Calculated properties

We ran r2SCAN on LiSmP₄O₁₂ (C2/c) and found that its constant-volume heat capacity at 50 K is 41 J/(mol K), its constant-volume heat capacity at 100 K is 110 J/(mol K), its constant-volume heat capacity at 200 K is 214 J/(mol K), its constant-volume heat capacity at 298 K is 281 J/(mol K), its constant-volume heat capacity at 600 K is 380 J/(mol K) and its constant-volume heat capacity at 1000 K is 419 J/(mol K).
We ran PBEsol+DMFT on HfMoZr4N6 (Pm) (+2.4% uniaxial strain along [001]) and found that its Sommerfeld coefficient γ is 9.41 mJ/(mol K²).
When La8P3Se5 (R-3m) is calculated with r2SCAN+rVV10, the E_above_hull is 1 meV atom⁻¹, the cohesive energy per atom is 5.80 eV/atom, the density of states at the Fermi level is 0.35 per eV per atom, the bare linear specific-heat coefficient γ_b is 13.3 mJ/(mol K²) and the volumetric mass density is 5.94 g/cm3.
We ran PBEsol+DMFT on a 2D sheet of NiSe₂ (P-3m1) (3-layer-thick film) and found that its Sommerfeld coefficient γ is 4.608 mJ/(mol K²).
When TiV₂Au (P4₂/mmc) is calculated with r2SCAN, the E_above_hull is 14 meV atom⁻¹, the cohesive energy per atom is 4.59 eV/atom, the density of states at the Fermi level is 0.93 per eV per atom, the bare linear specific-heat coefficient γ_b is 8.72 mJ/(mol K²), the volumetric mass density is 9.43 g/cm3 and the formation enthalpy with spin-orbit coupling is -0.261 eV/atom.
We ran r2SCAN on MnFeRuGe (F-43m) and found that its E_above_hull is 92 meV atom⁻¹, its cohesive energy per atom is 4.66 eV/atom, its density of states at the Fermi level is 0.58 per eV per atom, its bare linear specific-heat coefficient γ_b is 5.48 mJ/(mol K²) and its volumetric mass density is 9.24 g/cm3.
When ZrCoGa (P-62m) is calculated with r2SCAN, quasi-harmonic to first order, at constant pressure, with the electrons' part, if any, the heat capacity at constant pressure at room temperature (r2SCAN) is 72.6 J/(mol K).
When Ca2Cu3As4 (Ibam) is calculated with r2SCAN, the E_above_hull is 0.0 meV atom⁻¹, the cohesive energy per atom is 3.68 eV/atom, the density of states at the Fermi level is 0.21 per eV per atom, the bare linear specific-heat coefficient γ_b is 4.41 mJ/(mol K²) and the volumetric mass density is 5.61 g/cm3.
We ran r2SCAN on glassy Ti-Hf-Nb-Al (26 at.% Hf, 18 at.% Nb and 5 at.% Al, balance Ti) (remark: a learned potential made the glass; some cells are partly ordered) and found that its phonon entropy at room temperature is 4.31 k_B per atom and its zero point energy E_ZP is 29.6 meV atom⁻¹.
We ran r2SCAN on TlFeS₂ (C2/m) and found that its S_vib(50 K) is 41.6 J/(mol K), its S_vib(100 K) is 77.2 J/(mol K), its S_vib(200 K) is 128.4 J/(mol K), its S_vib(298 K) is 163.6 J/(mol K), its S_vib(600 K) is 230.4 J/(mol K) and its S_vib(1000 K) is 280.4 J/(mol K).
We ran r2SCAN, harmonic on Sc₃IrSi₃ (Pnma) and found that its r2SCAN ratio of the top to the bottom of the first phonon gap (1 if gapless) is 1.05, its zero-point energy (r2SCAN) is 45.7 meV atom⁻¹ and its DFT (r2SCAN) vibrational entropy at T = 298 K is 173.6 J/(mol K).
We ran PET-OMAD-S (machine-learned potential) on ZrNiSi (Pnma) and found that its softest optical mode frequency at q = 0 (negative if unstable) is 125.3 1/cm, its coefficient of linear expansion at room temperature averaged over the three principal axes is 8.544 ×10⁻⁶ K⁻¹, its macroscopic Grüneisen parameter at room temperature is 1.625, its heat capacity C_p at room temperature is 67.44 J/(mol K) and its entropy at 298.15 K is 76.74 J/(mol K).
When FeZn₃ (P6₃/mmc) is calculated with r2SCAN, the E_above_hull is 24 meV atom⁻¹, the cohesive energy per atom is 2.27 eV/atom, the density of states at the Fermi level is 0.31 per eV per atom, the bare linear specific-heat coefficient γ_b is 2.96 mJ/(mol K²) and the volumetric mass density is 7.98 g/cm3.
We ran r2SCAN on HoIr₂Si₂ (I4/mmm) (remark: 4f levels left out) and found that its E_above_hull is 0.0 meV atom⁻¹, its density of states at the Fermi level is 0.35 per eV per atom, its bare linear specific-heat coefficient γ_b is 4.15 mJ/(mol K²), its volumetric mass density is 12.39 g/cm3 and its formation enthalpy with spin-orbit coupling is -1.163 eV/atom.
When HfCoGe₂ (P4/nmm) is calculated with r2SCAN+DMFT at 600 K with a fixed double counting, the magnetic-ion contribution to the states at the poorer edge of the DMFT gap (0 if there is no gap or a wide band sets it) is 0.00 % and the electronic heat capacity coefficient by DMFT is 6.60 mJ/(mol K²).
When PtTe₂ (Pa-3) is calculated with PBEsol, the softest optical mode frequency at q = 0 (negative if unstable) is 48.59 1/cm, the heat capacity C_p at room temperature is 74.13 J/(mol K) and the entropy at 298.15 K is 134.64 J/(mol K). As measured, PtTe2 (P-3m1) has a heat capacity of 75.12 J/(mol K) (298.15 K, adiabatic calorimetry) and a standard entropy of 28.92 cal/(mol K) (298 K).
When Ba₅SrAg₆ (Cmmm) is calculated with r2SCAN, the E_above_hull is 43 meV atom⁻¹, the cohesive energy per atom is 2.66 eV/atom, the density of states at the Fermi level is 0.90 per eV per atom, the bare linear specific-heat coefficient γ_b is 25.4 mJ/(mol K²) and the volumetric mass density is 5.92 g/cm3.
When Ni₁₁Ge₂Se₄ (P4mm) is calculated with r2SCAN+rVV10, the E_above_hull is 24 meV atom⁻¹, the cohesive energy per atom is 4.58 eV/atom, the density of states at the Fermi level is 0.45 per eV per atom, the bare linear specific-heat coefficient γ_b is 18.0 mJ/(mol K²) and the volumetric mass density is 7.96 g/cm3.
When Hf₂GaC (P6₃/mmc) (element: Ga) is calculated with r2SCAN, harmonic, the r2SCAN ratio of the top to the bottom of the first phonon gap (1 if gapless) is 1.08, the zero-point energy (r2SCAN) is 46.7 meV atom⁻¹, the DFT (r2SCAN) vibrational entropy at T = 298 K is 117.6 J/(mol K), the centroid of the Ga-projected phonon DOS calculated with r2SCAN is 127 1/cm, the r²SCAN average force constant of gallium is 80 N/m and the 1D u_rms(Ga) at 0 K (r2SCAN) is 0.048 angstrom.
When Y₂ZnAl₂ (Immm) is calculated with r2SCAN, the E_above_hull is 81 meV atom⁻¹, the cohesive energy per atom is 3.80 eV/atom, the density of states at the Fermi level is 0.63 per eV per atom, the bare linear specific-heat coefficient γ_b is 7.40 mJ/(mol K²) and the volumetric mass density is 4.44 g/cm3.
We ran r2SCAN on Sr₅Ga₉ (R-3m) and found that its E_above_hull is 106 meV atom⁻¹, its cohesive energy per atom is 2.95 eV/atom, its density of states at the Fermi level is 0.31 per eV per atom, its bare linear specific-heat coefficient γ_b is 10.2 mJ/(mol K²) and its volumetric mass density is 5.29 g/cm3.
We ran r2SCAN+rVV10 on GeAsS (Pnna) and found that its constant-volume heat capacity at 50 K is 20.1 J/(mol K), its constant-volume heat capacity at 100 K is 40.8 J/(mol K), its constant-volume heat capacity at 200 K is 60.9 J/(mol K), its constant-volume heat capacity at 298 K is 67.8 J/(mol K), its constant-volume heat capacity at 600 K is 72.9 J/(mol K) and its constant-volume heat capacity at 1000 K is 74.1 J/(mol K).
We ran PBEsol+DMFT on HfRuP (P-62m) and found that its Sommerfeld coefficient γ is 5.511 mJ/(mol K²).
When Nb₃Se (Pm-3n) is calculated with PBEsol+DMFT, the Sommerfeld coefficient γ is 7.272 mJ/(mol K²).